## MnCr<sub>2</sub>Se<sub>4</sub> (20-1) surface [C2/m, No. 12], outermost layer Se, subsurface Cr, from the bulk band edges
DFT (r2SCAN) results
surface ionisation energy: 5.41 eV

## SrCa<sub>2</sub>BiN [P4/mmm, No. 123], Ca<sub>Sr</sub>, Δμ at the growth limit of lowest defect ΔH<sub>f</sub>
r2SCAN+rVV10 with HSE06 band edges results
defect formation energy at the valence band maximum (q = 0): -0.04 eV

## SmOF [R-3m], Tb on Sm's site, in the growth that favours it most
r2SCAN with HSE06 band edges results
remark: further charges may be stable
ΔH<sub>f</sub> (E<sub>F</sub> = E<sub>VBM</sub> + E<sub>g</sub>/2): 0.02 eV

## LaOF(101) (P4/nmm) with a Hf<sub>5</sub>Si<sub>3</sub>(0001) (P6<sub>3</sub>/mcm) overlayer
r2SCAN+rVV10 results
remark: this method failed a lab check: work of separation
separation work: 1.48 J m-2

## Cr<sub>2</sub>B<sub>3</sub> [Cmcm, No. 63]
DFT (r2SCAN) results
average volume per atom: 8.0 Å³/atom
experimental value: volume 8.10 Å³/atom (diffraction)

## AlVAsO<sub>6</sub> [P4<sub>2</sub>nm, No. 102]
r2SCAN+U results
mean Al Bader volume: 3.2 Å^3
mean V Bader volume: 6.7 Å^3
mean As Bader volume: 5.8 Å^3
mean O Bader volume: 11.2 Å^3

## beta-TaNO, +2.25% shear deformation between [001] and [010]
DFT-PBEsol results
calculated minimum vertical band gap: 2.112 eV
experimental value: unstrained TaNO (P21/c): smallest direct gap 2.67 eV (powder, optical)

## KRh<sub>2</sub>O<sub>4</sub> [Pm, No. 6]
DFT (r2SCAN) results
Rh 4d contribution to N(E<sub>F</sub>) in states per eV per Rh atom: 0.94
O 2p contribution to N(E<sub>F</sub>) in states per eV per O atom: 0.29